Simulation summary

When triclinic ZnTlAlSe3Te (P1) ((001) in-plane biaxial strain of -0.5%) is calculated with HSE06, the lattice parameter a is 5.688 Å, the b-axis lattice constant is 5.713 Å, the c lattice constant is 7.123 Å, the theoretical density is 5.625 g/cm3, the average distance from each atom to its closest neighbor is 2.490 Å and the shortest bond length from Se to its first coordination sphere is 2.405 Å.

When monoclinic MoNbAs3 (C2/m) ((100) in-plane biaxial strain of -1.6%) is calculated with r2SCAN, the lattice parameter a is 13.84 Å, the b-axis lattice constant is 3.250 Å, the c lattice constant is 9.887 Å, the theoretical density is 7.615 g/cm3, the average distance from each atom to its closest neighbor is 2.517 Å and the shortest bond length from Mo to its first coordination sphere is 2.495 Å.

When rhombohedral KRuO3 (R-3) ((0001) in-plane biaxial strain of +4.5%) is calculated with r2SCAN, the lattice parameter a is 5.615 Å, the c lattice constant is 16.80 Å, the theoretical density is 4.087 g/cm3, the average distance from each atom to its closest neighbor is 2.113 Å, the shortest bond length from Ru to its first coordination sphere is 1.982 Å and the first-shell Ru bond distance (max.) is 1.990 Å.

We ran r2SCAN on tetragonal Ti8Ir (I4/mmm) (under an applied pressure of 8 GPa) and found that its lattice parameter a is 9.670 Å, its c lattice constant is 3.003 Å, its theoretical density is 6.803 g/cm3, its average distance from each atom to its closest neighbor is 2.686 Å, its shortest bond length from Ti to its first coordination sphere is 2.667 Å and its first-shell Ti bond distance (max.) is 3.277 Å.

We ran r2SCAN on cubic copper nitride (Pm-3m) and found that its lattice parameter a is 3.787 Å, its theoretical density is 6.255 g/cm3 and its average distance from each atom to its closest neighbor is 1.894 Å. As measured, Cu3N (Pm-3m) has a = 3.81 Å (D0_9) and a density of 5.84 g/cm³ (298 K).

When H substituting for O in delafossite LaCuO2 (R-3m) (1 in 16) is calculated with r2SCAN, the lattice parameter a is 3.888 Å, the c lattice constant is 16.52 Å, the mean dopant–nearest-neighbour distance is 1.497 Å and the relative change in mean atomic volume is -0.348 %.

We ran PBEsol on rhombohedral Sn3Ge4S3Se4 (R3m) and found that its lattice parameter a is 3.962 Å, its c lattice constant is 69.48 Å, its theoretical density is 5.583 g/cm3 and its average distance from each atom to its closest neighbor is 2.741 Å.

When monoclinic Sc4Mn2Fe2Si3Ge (Pm) ((010) in-plane biaxial strain of -1.5%) is calculated with r2SCAN, the lattice parameter a is 6.577 Å, the b-axis lattice constant is 3.874 Å, the c lattice constant is 7.560 Å, the theoretical density is 4.813 g/cm3, the average distance from each atom to its closest neighbor is 2.560 Å and the shortest bond length from Ge to its first coordination sphere is 2.514 Å.

We ran r²SCAN+D3(BJ) on triclinic C6H4S4 (P-1) (under an applied pressure of 1 GPa) and found that its lattice parameter a is 7.575 Å, its b-axis lattice constant is 8.191 Å, its c lattice constant is 12.45 Å, its theoretical density is 1.837 g/cm3, its average distance from each atom to its closest neighbor is 1.306 Å and its shortest bond length from C to its first coordination sphere is 1.078 Å. Experimentally, C6H4S4 (P-1) has a = 8.31, b = 12.78, c = 7.958 Å (100 K, X-ray diffraction, on the paper's own axes).

We ran revTPSS on α-ZrSi (Pnma) and found that its lattice parameter a is 6.964 Å, its b-axis lattice constant is 3.775 Å and its c lattice constant is 5.292 Å. When it is measured, a = 6.993, b = 3.784, c = 5.3 Å (powder, Debye-Scherrer XRD, on the paper's own axes).

When orthorhombic Sr2Co2O5 (Ima2) is calculated with revPBE, the lattice parameter a is 16.471 Å, the b-axis lattice constant is 5.515 Å and the c lattice constant is 5.431 Å. As measured, it has a = 5.47, b = 5.574, c = 15.745 Å (brownmillerite, on the paper's own axes).

We ran r2SCAN on rhombohedral MgZnO2 (R3m) (under an applied pressure of 10 GPa) and found that its lattice parameter a is 3.164 Å, its c lattice constant is 15.37 Å, its theoretical density is 4.549 g/cm3, its average distance from each atom to its closest neighbor is 1.926 Å, its shortest bond length from O to its first coordination sphere is 1.920 Å and its first-shell O bond distance (max.) is 1.945 Å.